At the a fit to the RPA's screening (on r2SCAN's bands) level, KBiTi2O6 (space group R3) shows a range-separation parameter of 1.41 Å⁻¹.
According to r²SCAN, Ca$_2$AuIn (space group P4/mmm, No. 123) has a ⟨V$_{Bader}$⟩(Ca) of 14.7 Å^3, a ⟨V$_{Bader}$⟩(Au) of 34.7 Å^3 and a ⟨V$_{Bader}$⟩(In) of 39.5 Å^3.
At the r2SCAN+rVV10 level, tetragonal HgI$_2$(001) covered by tetragonal TiH$_2$(101) (remark: this method failed a lab check: work of separation) shows an interfacial work of separation of 0.28 J m⁻².
According to PBEsol, RuIrO$_4$ (space group Pmn2$_1$, No. 31) (+2.4% biaxial strain in the (001) plane) has a V/N of 10.6 Å3/atom.
According to r2SCAN+rVV10, Al and In on each other's sites in InAl4Sb5 (space group Imm2) (charge: 0) has a formation energy of a close antisite pair of 0.00 eV.
According to r²SCAN, Hf$_2$Zr$_3$Fe$_2$ (space group C2/m, No. 12) has an electronic density of states at the Fermi level N(E$_F$) of 1.01 per eV per atom.
At the HSE06 level, the (100) surface of ordered In$_{0.6}$Ga$_{0.4}$P (space group I$\bar{4}$m2, No. 119) (8.0 Å film) shows a computed energy gap of 1.90 eV.
At the r²SCAN level, BaCe$_2$MnN$_4$ (space group Cmcm, No. 63) shows a barium 5p occupation number per atom of 5.9, a DOS-weighted average of E − E$_{VBM}$ over occupied Ba 5p states of -13.28 eV, a cerium 5d occupation number per atom of 1.7, a DOS-weighted average of E − E$_{VBM}$ over occupied Ce 5d states of -3.00 eV, a cerium 4f occupation number per atom of 0.9 and a DOS-weighted average of E − E$_{VBM}$ over occupied Ce 4f states of -1.61 eV.
According to rVV10, V$_4$C$_2$AsP$_3$ (space group Pm, No. 6) has a V/N of 12.5 Å3/atom.
According to r²SCAN, the (110) surface of CaBi$_2$O$_4$ (space group C2/m, No. 12) (13.3 Å film) has a surface electron affinity of 3.40 eV.
According to r2SCAN+rVV10, AgHg$_2$O$_2$(NO$_3$) (space group Pnma, No. 62) has a mean Bader charge on silver atoms of 0.69 e, a mean Bader charge on mercury atoms of 1.01 e, a mean Bader charge on nitrogen atoms of 0.90 e and a mean Bader charge on oxygen atoms of -0.72 e.
At the r²SCAN level, CsCuCdO2 (cesium copper cadmium oxide) (space group P2/c) shows an energy separation between the two highest valence bands of 0.00 eV.
At the r2SCAN+rVV10 with HSE06 band edges level, a film of tetragonal AgAlTe$_2$(101) on monoclinic Ba$_2$Bi$_2$O$_5$(10$\bar{1}$) shows a band offset VBM(film) − VBM(substrate) of 0.19 eV and a band offset CBM(film) − CBM(substrate) of -0.57 eV.
According to r2SCAN+rVV10, UO$_2$(SeO$_3$) (space group P2$_1$/m, No. 11) has an oxygen 2p occupation number per atom of 4.6 and a DOS-weighted average of E − E$_{VBM}$ over occupied O 2p states of -2.49 eV.
At the r²SCAN level, Si(111) with a La$_3$Se$_4$ overlayer shows an interface energy of 0.80 J m⁻².
At the r2SCAN+U level, KBa2UO5 (space group Immm) (remark: One compound that might be among its lowest competing phases, Ba17U11O42 (from the Materials Project, space group P-1, with 70 atoms in its primitive cell), went uncalculated, so the energy above the hull may be too low) shows a distance to the convex hull of 12 meV per atom.